Reported measurements

According to lab measurements, CuCo2S4 (spinel, Fd-3m, Z = 8) has a conventional cell volume of 852.5 Å³.

According to lab measurements, Y3Ni13B2 (P6/mmm, Z = 1, 1.8 K, neutron powder diffraction) has a conventional cell volume of 231.6 Å³.

In the laboratory, BaNd2PdO5 (P4/mbm, Z = 2, diffraction) shows a conventional cell volume of 267.9 Å³.

In the laboratory, CaTeO3 (P21/c, 60 atoms per cell, diffraction) shows a conventional cell volume of 1014 Å³.

In the laboratory, H8CN3ClO (Pmna, 112 atoms per cell, 293 K, diffraction) shows a conventional cell volume of 1089 Å³.

According to lab measurements, C10H10Br6N2O2U (P-1, Z = 1, 293 K, diffraction) has a conventional cell volume of 506.4 Å³.

According to lab measurements, SrH4IrO2F6 (P21/c, 56 atoms per cell, 296 K, diffraction) has a conventional cell volume of 655.8 Å³.

In the laboratory, Cr2As (C38, P4/nmm, Z = 2) shows a conventional cell volume of 83.12 Å³.

In the laboratory, C6H11O6N3 (P-1, Z = 2, 173 K, diffraction) shows a conventional cell volume of 484.7 Å³.

According to lab measurements, BaSnS3 (Pnma, 20 atoms per cell) has a conventional cell volume of 486.8 Å³.

According to lab measurements, IrSi3 (Na3As type, P63/mmc, 8 atoms per cell) has a conventional cell volume of 108.3 Å³.

According to lab measurements, BaAl4 (body-centred tetragonal, I4/mmm, 10 atoms per cell) has a conventional cell volume of 230 Å³.

According to lab measurements, AuPb3 (tetragonal, I-42m, Z = 8, diffraction) has a conventional cell volume of 840.5 Å³.

In the laboratory, Ce3Al (P21/m, Z = 4, diffraction) shows a conventional cell volume of 454.8 Å³.

According to lab measurements, ErGa2 (P6/mmm, 3 atoms per cell, diffraction) has a conventional cell volume of 61.98 Å³.

According to lab measurements, Gd(SiNi)2 (I4/mmm, Z = 2, polycrystal, 20 K, neutron powder diffraction) has a conventional cell volume of 151.3 Å³.

According to lab measurements, CaS (NaCl type, Fm-3m, Z = 4, 298 K) has a conventional cell volume of 183.3 Å³.

In the laboratory, Ag2SbH9C2S3N2 (Pc, 38 atoms per cell, 293 K, diffraction) shows a conventional cell volume of 476.7 Å³.

According to lab measurements, SnH16C4I4N2O2 (Pnma, Z = 4, 296 K, diffraction) has a conventional cell volume of 1629 Å³.

According to lab measurements, SbAs (R-3m, hexagonal axes, 6 atoms per cell, diffraction) has a conventional cell volume of 152.1 Å³.

In the laboratory, Ga3La5 (Cr5B3 type, I4/mcm, 32 atoms per cell) shows a conventional cell volume of 958.5 Å³.

According to lab measurements, CeB2Ir3 (P6/mmm, Z = 1, diffraction) has a conventional cell volume of 80.91 Å³.

According to lab measurements, BiOCl (PbFCl type, P4/nmm, 6 atoms per cell, 299 K) has a conventional cell volume of 111.6 Å³.

According to lab measurements, Rb2Mg2W3O12 (P213, 76 atoms per cell, 296 K, diffraction) has a conventional cell volume of 1248 Å³.